Zn2STe (R3m) by PET-OMAD-S (machine-learned potential) → entropy at 298.15 K 142.92 J/(mol K)
zinc-blende aluminum monophosphide (AlP) by PET-OMAD-S (machine-learned potential) → mean linear thermal expansion coefficient at 300 K 2.756 10⁻⁶/K, mean Grüneisen parameter at 300 K 0.408, heat capacity at constant pressure at 300 K 41.48 J/(mol K), entropy at 298.15 K 43.20 J/(mol K) [experimental value: linear thermal expansion coefficient 4.5 10⁻⁶/K (zinc blende), heat capacity 42.04 J/(mol K) (298.15 K), standard entropy 47 J/(mol K) (zinc blende, 298 K)]
HfSiO4 (I41/amd) by GGA-PBEsol → lowest optical phonon at the zone centre (negative if imaginary) 134.8 cm⁻¹, mean linear thermal expansion coefficient at 300 K 2.808 10⁻⁶/K, mean Grüneisen parameter at 300 K 0.743, heat capacity at constant pressure at 300 K 101.16 J/(mol K), entropy at 298.15 K 91.56 J/(mol K) [experimental value: linear thermal expansion coefficient 3.6 10⁻⁶/K (298 to 1573 K, XRD)]
Cs2LiLuCl6 (Fm-3m) by PBEsol, harmonic → top of the phonon spectrum by PBEsol 288 cm⁻¹, most imaginary phonon (negative, or 0 if there is none) by PBEsol 0 cm⁻¹, lowest optical phonon at Γ (negative if imaginary) by PBEsol 49 cm⁻¹, harmonic heat capacity at 298 K by PBEsol 240 J/(mol K), frequency of the octahedra's tilt by PBEsol (negative if imaginary) 49 cm⁻¹
delafossite CuRhO₂ by PBEsol, harmonic → ratio of the lowest phonon gap's upper edge to its lower (1 if there is no gap) by PBEsol 1.26, zero-point energy by PBEsol 68.7 meV per atom, vibrational entropy at 298 K by PBEsol 80.0 J/(mol K)
NaCl-type potassium bromide (KBr) by GGA-PBEsol → mean linear thermal expansion coefficient at 300 K 38.55 10⁻⁶/K, mean Grüneisen parameter at 300 K 1.587, heat capacity at constant pressure at 300 K 51.72 J/(mol K), entropy at 298.15 K 95.62 J/(mol K) [experimental value: linear thermal expansion coefficient 38.5 10⁻⁶/K (rocksalt), Grüneisen parameter 1.46 (NaCl structure, thermodynamic), heat capacity 52.4 J/(mol K) (300 K), standard entropy 96.41 J/(mol K) (B1, 298 K)]
BaAc₂PtO₅ (P4/mbm), element: Ba by r²SCAN, harmonic → ratio of the lowest phonon gap's upper edge to its lower (1 if there is no gap) by r2SCAN 1.29, zero-point energy by r2SCAN 45.1 meV per atom, vibrational entropy at 298 K by r2SCAN 273.6 J/(mol K), mean frequency of Ba's vibrations by r2SCAN 68 cm⁻¹, mean force constant of Ba by r2SCAN 50 N/m, root-mean-square displacement of Ba along one axis at 0 K by r2SCAN 0.0461 Å
NbRh3 (Pm-3m) by PBEsol, quasi-harmonic to first order, at constant pressure → heat capacity at constant pressure at 300 K by PBEsol 96.8 J/(mol K)
HoAu₃ (Pmmn) by PBEsol, harmonic, at constant volume → harmonic heat capacity at 298 K by PBEsol 98.0 J/(mol K)
rock-salt lithium chloride (LiCl) (Fm-3m) by PET-OMAD-S (machine-learned potential) → mean linear thermal expansion coefficient at 300 K 46.16 10⁻⁶/K, mean Grüneisen parameter at 300 K 2.054, heat capacity at constant pressure at 300 K 49.86 J/(mol K), entropy at 298.15 K 58.04 J/(mol K) [experimental value: linear thermal expansion coefficient 43.8 10⁻⁶/K (300 K), Grüneisen parameter 1.54 (expansion), heat capacity 12 cal/(mol K) (298 K), standard entropy 59.3 J/(mol K) (cubic, 298 K)]
hexagonal La2O3 (P-3m1) by r²SCAN, quasi-harmonic to first order, at constant pressure → heat capacity at constant pressure at 300 K by r2SCAN 111.0 J/(mol K) [experimental value: heat capacity 108.8 J/(mol K) (298.15 K, evaluated compilation)]
Cu₂As (Fm-3m) by a learned potential, quasi-harmonic to first order, at constant pressure, on a structure that the potential relaxed and DFT didn't → heat capacity at constant pressure at 300 K by a learned potential 73.8 J/(mol K)
HfTi₂N₃ (I4/mmm) by PET-OMAD-S (machine-learned potential) → lowest optical phonon at the zone centre (negative if imaginary) 154.4 cm⁻¹, mean linear thermal expansion coefficient at 300 K 6.698 10⁻⁶/K, mean Grüneisen parameter at 300 K 1.604, heat capacity at constant pressure at 300 K 114.90 J/(mol K), entropy at 298.15 K 109.62 J/(mol K)
InAl₃P₄ (P-4m2) by GGA-PBEsol → lowest optical phonon at the zone centre (negative if imaginary) 75.95 cm⁻¹, mean linear thermal expansion coefficient at 300 K 3.305 10⁻⁶/K, mean Grüneisen parameter at 300 K 0.496, heat capacity at constant pressure at 300 K 169.68 J/(mol K), entropy at 298.15 K 191.76 J/(mol K)
lanthanum yttriate (LaYO3) (P-6m2) by GGA-PBEsol → lowest optical phonon at the zone centre (negative if imaginary) 98.53 cm⁻¹, mean linear thermal expansion coefficient at 300 K 6.695 10⁻⁶/K, thermal expansion coefficient across the c axis at 300 K 7.184 10⁻⁶/K, thermal expansion coefficient along the c axis at 300 K 5.717 10⁻⁶/K, mean Grüneisen parameter at 300 K 1.184, heat capacity at constant pressure at 300 K 106.90 J/(mol K) [experimental value: LaYO3 (Pnma): linear thermal expansion coefficient 11.4 10⁻⁶/K (doped with 10 mol% Sr, moist air, dilatometry), linear thermal expansion coefficient 11.1 10⁻⁶/K (doped with 10 mol% Sr, dry air, dilatometry)]
CsSnVO₄ (P3m1), temperature: 300 by PET-OMAD, anharmonic (SCPH), at 300 K, on a structure that the potential relaxed and DFT didn't → vibrational entropy at 300 K by SCPH in a learned potential 216.3 J/(mol K)